composition, source, unit cell volume
"NiCl2 (R-3m, hexagonal axes, Z = 3, diffraction)", experimental, "182.8 Å³, or 20.31 Å³ per atom"
"Ti3GaO (Cmcm, 20 atoms per cell)", experimental, "274.1 Å³, or 13.71 Å³ per atom"
"EuH9C5N2O8 (C2221, 100 atoms per cell, 296 K, diffraction)", experimental, "1075 Å³, or 10.75 Å³ per atom"
"NpSe (NaCl type, Fm-3m, 8 atoms per cell, 298 K)", experimental, "195.7 Å³, or 24.46 Å³ per atom"
"Y2B3C2 (Cmmm, 14 atoms per cell, diffraction)", experimental, "170.2 Å³, or 12.16 Å³ per atom"
"PuSb (NaCl type, Fm-3m, 8 atoms per cell)", experimental, "241.2 Å³, or 30.15 Å³ per atom"
"Nb2Al (Nb2Al type, P42/mnm, Z = 10)", experimental, "512.3 Å³, or 17.08 Å³ per atom"
"EuSe (Fm-3m, Z = 4, powder XRD)", experimental, "237.9 Å³, or 29.73 Å³ per atom"
"RbMgCl3 (P63/mmc, Z = 6, diffraction)", experimental, "766.3 Å³, or 25.54 Å³ per atom"
"Ce3Te4 (Th3P4 type, I-43d, 28 atoms per cell)", experimental, "871.8 Å³, or 31.14 Å³ per atom"
"HgCr2S4 (spinel, Fd-3m, 56 atoms per cell)", experimental, "1063 Å³, or 18.98 Å³ per atom"
"Cd(OH)2 (hexagonal, P-3m1, 5 atoms per cell)", experimental, "49.27 Å³, or 9.85 Å³ per atom"
"LiN3(H2O) (P63/mcm, 42 atoms per cell, single crystal, single-crystal X-ray diffraction)", experimental, "414.1 Å³, or 9.86 Å³ per atom"
"BaFeF5 (P21/c, 56 atoms per cell, diffraction)", experimental, "856.9 Å³, or 15.30 Å³ per atom"
"Sr2RuO4 (K2NiF4 type, I4/mmm, 14 atoms per cell)", experimental, "190.8 Å³, or 13.63 Å³ per atom"
"C6H2ONBr2Cl3 (P21/c, Z = 4, 150 K, diffraction)", experimental, "1063 Å³, or 17.71 Å³ per atom"